According to DFT (r2SCAN), Lu2Si2O7 [C2/m] has a shear modulus of 70 GPa and a Young's modulus of 184 GPa. When Lu2Si2O7 (C2/m) is measured, the Young's modulus is 198 GPa (beta (type C), ceramic, 300 K, nanoindentation). At the DFT (r2SCAN) level, Ti2MoB6 [R-3m] shows a shear modulus of 245 GPa and a Young's modulus of 569 GPa. At the DFT (r2SCAN) level, C15 CuBe2 shows a shear modulus of 140.8 GPa and a Young's modulus of 319 GPa. At the r2SCAN+rVV10 level, KBaBi [P63/mmc] shows a shear modulus of 13.8 GPa and a Young's modulus of 34.5 GPa. At the DFT (r2SCAN) level, Fe3NiBeSi3 [R3] (no spin) shows a shear modulus of 140 GPa and a Young's modulus of 348 GPa. At the DFT (r2SCAN) level, orthorhombic ReNiOs [Ama2, no. 40] shows a shear modulus of 163 GPa and a Young's modulus of 425 GPa. At the r2SCAN+rVV10 level, SrV2O6 [C2/m] shows a shear modulus of 26 GPa and a Young's modulus of 65 GPa. According to DFT (r2SCAN), cubic PaPtSn [F-43m, no. 216] has a shear modulus of 46 GPa and a Young's modulus of 121 GPa.